Mo6Nb2Ta in C2/m
functional: r²SCAN+D3(BJ)
remark: doubtful: it includes the strain energy of another functional's geometry
formation energy: -0.10 eV per atom

B2F7NO in P1
functional: HSE06 hybrid DFT
calculated least direct gap: 5.24 eV

InNbO4 in C2/m, missing Nb atom (V_Nb)
functional: r²SCAN with HSE06 band edges
unpaired electrons (charge -5): 0.00

SeTa2 in P4/nmm
functional: optB86b-vdW
volume: 18.9 Å³ per atom
expt.: volume = 18.67 Å³/atom (diffraction)

Ga2Se2S in Cc, holes
functional: HSE06 + SOC
Seebeck coefficient at 600 K (doping 1e+18 per cm³): 672 μV/K
Seebeck coefficient at 600 K (doping 1e+19 per cm³): 474 μV/K
Seebeck coefficient at 600 K (doping 1e+20 per cm³): 279 μV/K
Seebeck coefficient at 600 K (doping 1e+21 per cm³): 113 μV/K

CuNi2In in I-4m2, on the lattice of PtNi2In
functional: rMS-RPBEl
density of states within about 0.2 eV of the Fermi level: 0.648 states/eV per atom
mean Fermi velocity: 4.468 10⁵ m/s
largest spin moment on one atom: 0.000 μB

TlBiS2 in R-3m
functional: r²SCAN + SOC
remark: The undoped crystal's own electrons and holes change the coefficient by 10 μV/K or more up to 10¹⁸ per cm³ at 300 K, up to 10¹⁹ at 600 K and up to 10¹⁹ at 900 K, and the second set's often at heavier doping and lower temperature too. Those values, of which some even have their sign reversed, hang on the gap, and on giving electrons and holes the same relaxation time. r2SCAN usually makes a gap too narrow. HSE06 gives these bands a gap of 0.27 eV
undoped Seebeck coefficient with scattering by density of states (300 K): -43 μV/K
undoped Seebeck coefficient with scattering by density of states (600 K): -35 μV/K
undoped Seebeck coefficient with scattering by density of states (900 K): -35 μV/K

CrO4W in C2/m
functional: r2SCAN meta-GGA
bulk modulus: 256 GPa

As4Ir4SSe3 in R3
functional: PET-OMAD-S (machine-learned potential)
lowest optical phonon at the zone centre (negative if imaginary): 106.0 cm⁻¹

CoMg2O6W in P2_1/c
functional: r²SCAN+U
nearest neighbours (W–O): 1.90 Å
nearest neighbours (Co–O): 1.99 Å
nearest neighbours (Mg–O): 2.04 Å

Cu2KS4V in Ama2
functional: r2SCAN meta-GGA
shear modulus: 12.1 GPa
Young's modulus: 31.6 GPa
Poisson ratio: 0.30
density: 3.24 g/cm³
hydrostatic bulk modulus: 24.7 GPa
universal anisotropy index: 1.6

Eu(BH4)2 in Pbcn, (010) surface, ending in 2 H over Eu, from the bulk band edges
functional: HSE06 hybrid DFT
surface ionization energy: 5.09 eV

As3Ga6InP4 in R3m
functional: PET-OMat-S (machine-learned potential)
shear modulus (Hill average): 39.69 GPa
Young's modulus (Hill average): 98.77 GPa
elastic constant C11: 123.0 GPa
elastic constant C12: 37.10 GPa
elastic constant C13: 30.81 GPa
elastic constant C33: 136.2 GPa

AuKSe2 in P4/mbm, at 600 K
functional: r²SCAN+rVV10
lattice thermal conductivity: 1.4 W/(m K)
isotopically pure lattice thermal conductivity: 1.4 W/(m K)
lattice thermal conductivity in 100 nm grains: 1.2 W/(m K)
lattice thermal diffusivity: 0.94 mm²/s
isochoric heat capacity: 1.53 MJ/(m³ K)
heat capacity weighted anharmonic linewidth percent of frequency: 6.2

As4PdS2Se6Tl2 in P-1
functional: r²SCAN+rVV10
bulk modulus: 24 GPa

Na2CuHgF6 in P21/c
functional: r2SCAN meta-GGA
electron mass (along b): 3.3 m_e
electron mass (along a): 6.9 m_e